GGA-PBEsol run on zinc-blende SiGe [#216], external pressure of 0.5 GPa finished: average volume per atom = 21 Å³ per atom
GGA-PBEsol run on orthorhombic NiCoRu2 [#47] finished: average volume per atom = 12 Å³ per atom
optB86b-vdW run on MoSBr [F-43m] finished: average volume per atom = 20 Å³ per atom
r2SCAN+rVV10 run on ThSe3 [P21/m] finished: average volume per atom = 29 Å³ per atom
GGA-PBEsol run on rock-salt strontium sulphide, +3.6% uniaxial strain parallel to [111] finished: average volume per atom = 27 Å³ per atom [experiment: unstrained SrS (Fm-3m): volume = 27.14 Å³/atom (diffraction)]
r2SCAN+rVV10 run on orthorhombic ZrSCl [#63] finished: average volume per atom = 23 Å³ per atom
PET-MAD-S 1.6+D3(BJ) (machine-learned potential) run on ZnGeN2 [R-3m], -2.4% biaxial strain in the (0001) plane finished: average volume per atom = 9 Å³ per atom [experiment: unstrained ZnGeN2 (Pna21): volume = 11.40 Å³/atom (diffraction)]
rev-vdW-DF2 run on trigonal LaSr2Li2N3 [#156] finished: average volume per atom = 19 Å³ per atom
GGA-PBEsol run on Pt2CuZn [Fm-3m] finished: average volume per atom = 14 Å³ per atom
r²SCAN run on Fe2NiPd [I-4m2] finished: average volume per atom = 13 Å³ per atom
r2SCAN+rVV10 run on rhombohedral Ag3TeS3I [#160] finished: average volume per atom = 26 Å³ per atom
r²SCAN run on triclinic cobalt pyroborate [#2] finished: average volume per atom = 10 Å³ per atom [experiment: volume = 9.73 Å³/atom (diffraction)]
r²SCAN run on Ca2MgP2 [Pmc21] finished: average volume per atom = 24 Å³ per atom
r²SCAN run on Hf5Te4 [I4/m] finished: average volume per atom = 24 Å³ per atom
LDA run on rock-salt rubidium fluoride finished: average volume per atom = 20 Å³ per atom [experiment: volume = 22.43 Å³/atom (diffraction)]
GGA-PBEsol run on α-titanium finished: average volume per atom = 17 Å³ per atom [experiment: volume = 17.66 Å³/atom (diffraction)]
r²SCAN run on hexagonal Th2CuAsN2 [#194] finished: average volume per atom = 18 Å³ per atom
PBE+D3(BJ) run on BiSbSe3 [Cm] finished: average volume per atom = 27 Å³ per atom
r²SCAN run on monoclinic RuCoSr2O6 [#12] finished: average volume per atom = 12 Å³ per atom
GGA-PBEsol run on SrAl2Ge2 [P-3m1] finished: average volume per atom = 23 Å³ per atom
r²SCAN run on triclinic MnCuRbF6 [#2] finished: average volume per atom = 15 Å³ per atom
PET-MAD-S 1.6+D3(BJ) (machine-learned potential) run on orthorhombic Zn2CdMgS3Te [#25], 3/3 superlattice finished: average volume per atom = 23 Å³ per atom
r²SCAN run on triclinic thallium(I) tricyanomethanide [#2] finished: average volume per atom = 19 Å³ per atom
r²SCAN run on hexagonal zirconium mononitride [#194] finished: average volume per atom = 12 Å³ per atom [experiment: ZrN (Fm-3m): volume = 11.99 Å³/atom (diffraction)]
r2SCAN+U run on trigonal Cr2Fe2KO7 [#149] finished: average volume per atom = 13 Å³ per atom
PET-OMat-S (machine-learned potential) run on thiogallate-type cadmium aluminum selenide finished: average volume per atom = 27 Å³ per atom [experiment: volume = 25.20 Å³/atom (diffraction)]
GGA-PBE run on monoclinic Be5MgN4 [#11] finished: average volume per atom = 7 Å³ per atom
PET-MAD-S 1.6 (machine-learned potential) run on L12 In3Y, +1.5% biaxial strain parallel to (001) finished: average volume per atom = 25 Å³ per atom [experiment: unstrained In3Y (Pm-3m): volume = 24.33 Å³/atom (diffraction)]
GGA-PBE run on cubic Li4HCl3 [#221] finished: average volume per atom = 16 Å³ per atom
SevenNet-0 (machine-learned potential) run on B2 ruthenium monoaluminide, +1.6% biaxial strain parallel to (001) finished: average volume per atom = 14 Å³ per atom [experiment: unstrained RuAl (Pm-3m): volume = 13.39 Å³/atom (diffraction)]
Tersoff (force field) run on zinc-blende gallium(III) arsenide, +2.4% uniaxial strain parallel to [110] finished: average volume per atom = 23 Å³ per atom [experiment: unstrained GaAs (F-43m): volume = 22.59 Å³/atom (diffraction)]
GGA-PBE run on monoclinic CaPSe3 [#14] finished: average volume per atom = 26 Å³ per atom [experiment: volume = 24.90 Å³/atom (diffraction)]